Simulation summary

Formula & Symmetry & Case & Method & Remark & Result & expt. \\
\hline
monolayer MoSSe stacked on monolayer PtSeTe & - & - & r2SCAN+rVV10 with HSE06 band edges & this method failed a lab check: barrier for holes & valence band offset of the bottom layer with respect to the top layer 0.711 eV & - \\
C$_{15}$H$_9$BrN$_2$O & P$\bar{1}$ & - & r2SCAN+rVV10 & - & distance to the convex hull 331 meV atom⁻¹; E$_{coh}$ per atom 5.34 eV atom⁻¹; D$_{calc}$ 1.72 g/cm3 & - \\
sodalite-type As$_3$Be$_3$ClLi$_4$O$_{12}$ & - & at 300 K & DFT (r2SCAN) & - & upper cut-off frequency enclosing 50% of the integrated spectral thermal conductivity κ(ω) 53 cm^-1; upper cut-off frequency enclosing 90% of the integrated spectral thermal conductivity κ(ω) 103 cm^-1 & - \\
C$_{22}$H$_{28}$N$_2$O$_4$ & P$\bar{1}$ & - & r2SCAN+rVV10 & - & effective mass of holes at 6° to the ac-plane normal 3.5 m_e; hole mass 12° off [101] 13 m_e; hole mass 14° off [10$\bar{1}$] 19 m_e & - \\
ordered CuIn$_{0.75}$Al$_{0.25}$Se$_2$ & P1 & at 300 K & DFT (r2SCAN) & - & upper cut-off frequency enclosing 50% of the integrated spectral thermal conductivity κ(ω) 25 cm^-1; upper cut-off frequency enclosing 90% of the integrated spectral thermal conductivity κ(ω) 47 cm^-1 & - \\
Ca$_2$ClN$_2$ & C2/c & - & hybrid DFT (HSE06) & doubtful: it includes the strain energy of another functional's geometry & formation energy per atom -1.19 eV atom⁻¹ & - \\
Cs2CdZrO4 & I-4 & - & DFT (r2SCAN) & - & ⟨ε$_∞$⟩ 3.281; long-wavelength refractive index n$_∞$ averaged over polarisation directions 1.811; Δn (n$_e$ − n$_o$) -0.044 & - \\
Ba4AuSe3 & Pmmm & - & r2SCAN+rVV10 & - & plasma frequency 1.98 eV; rms band velocity at the Fermi level 3.26 ×10⁵ m/s; ρ$_0$ × λ 43.9 ×10⁻¹⁶ Ω m²; minimum plasma energy ħω_p 1.72 eV; largest principal value of ω$_p$ 2.13 eV; electrical resistivity times electron mean free path (ρ·λ) for transport along the best axis 36.7 ×10⁻¹⁶ Ω m² & - \\
AlGd & Cmcm & - & DFT (r2SCAN) & - & modulus of elasticity in shear 43.4 GPa; modulus of elasticity 106 GPa; Poisson's coefficient ν 0.22; D$_{calc}$ 6.40 g/cm3; bulk modulus −V(∂P/∂V) 63.4 GPa; universal elastic anisotropy (A$_U$) 0.17 & AlGd (rhombic, Pbcm): density = 6.374 g/cm³ (X-ray density) \\
HfO$_7$Si$_2$V & C2 & - & DFT-PBEsol & - & min. optical phonon freq. at Γ (imag. as negative) 125.9 cm^-1 & - \\
Ni2NbSn & Fm-3m & - & PBE0 & - & volume 14.4 Å^3/atom & volume = 14.58 Å³/atom (diffraction) \\
FOY & Pnma & carbon dopant on an oxygen site & r2SCAN with HSE06 band edges & - & unpaired electron count at charge +4 0.00; unpaired electron count at charge +1 1; unpaired electron count at charge 0 0.00; unpaired electron count at charge -1 1; unpaired electron count at charge -2 0.00 & - \\